Calculated properties

We ran r2SCAN on tetragonal BaYNO (P4/mmm, No. 123) and found that its volume is 18 Å3/atom.
We ran MACE-MPA-0 (machine-learned potential) on tetragonal SrSnSe2 (P4/mmm, No. 123) and found that its volume is 30 Å3/atom.
When Ti4O5 (I4/m) (+2% biaxial strain in the (100) plane) is calculated with GFN1-xTB (tight binding), the volume is 10 Å3/atom.
We ran r2SCAN on cubic Fe3Sn7 (Im-3m, No. 229) and found that its volume is 21 Å3/atom.
We ran r2SCAN on a random alloy of GaP0.491As0.509 (F-43m) and found that its volume is 21 Å3/atom.
We ran r2SCAN on pyrochlore In2Si2O7 and found that its volume is 10 Å3/atom. Measurements on In2Si2O7 (C2/m) find a volume of 11.89 Å³/atom (300 K, diffraction).
When Nb5WC3N3 (P3m1) (-1.5% biaxial strain in the (10-10) plane) is calculated with PET-OMAD-S (machine-learned potential), the volume is 11 Å3/atom.
We ran PET-MAD-S 1.6+D3(BJ) (machine-learned potential) on cubic Cs2PbHgCl6 (Fm-3m, No. 225) (under uniaxial strain of -1.2% in the [111] direction) and found that its volume is 32 Å3/atom.
When hexagonal ScNbN2 (P6_3/mmc, No. 194) is calculated with r2SCAN, the volume is 11 Å3/atom.
We ran r2SCAN on orthorhombic Y3Se2S (Immm, No. 71) and found that its volume is 23 Å3/atom.
We ran r2SCAN+rVV10 on C10H10CdCl2N2S2 (Fdd2) and found that its volume is 13 Å3/atom.
When tetragonal Cu3AgCl4 (I-42m, No. 121) ((001) in-plane biaxial strain of +0.8%) is calculated with HSE06, the volume is 22 Å3/atom.
We ran r2SCAN on hexagonal Tc2C (P6_3/mmc, No. 194) and found that its volume is 11 Å3/atom.
When monoclinic Cs2KHSe2O8 (C2/m, No. 12) is calculated with HSE06, the volume is 19 Å3/atom.
When monoclinic Be2Cd2ZnHgS6 (Cm, No. 8) is calculated with PBEsol, the volume is 20 Å3/atom.
When rhombohedral Pb6CdSTe6 (R3m, No. 160) ((0001) in-plane biaxial strain of +0.5%) is calculated with r2SCAN, the volume is 33 Å3/atom.
We ran HSE06 on tetragonal CuGaSe2 (P4_2/m, No. 84) and found that its volume is 30 Å3/atom. As measured, CuGaSe2 (I-42d) has a volume of 21.76 Å³/atom (293 K, diffraction).
When Ca4As2ClI (R-3m) is calculated with HSE06, the volume is 29 Å3/atom.
We ran r2SCAN on hexagonal Gd3FeAlS7 (P6_3, No. 173) and found that its volume is 21 Å3/atom.
We ran HSE06 on orthorhombic YLuS3 (Cmcm, No. 63) and found that its volume is 22 Å3/atom.
When rhombohedral TiW7 (R-3m, No. 166) is calculated with optB86b-vdW, the volume is 16 Å3/atom.
When orthorhombic CdSeO4 (Cmcm, No. 63) is calculated with PBEsol, the volume is 14 Å3/atom.
We ran r2SCAN on Se2S (C2) and found that its volume is 29 Å3/atom.
When rhombohedral Al4PAs3 (R3m, No. 160) is calculated with PBEsol, the volume is 22 Å3/atom.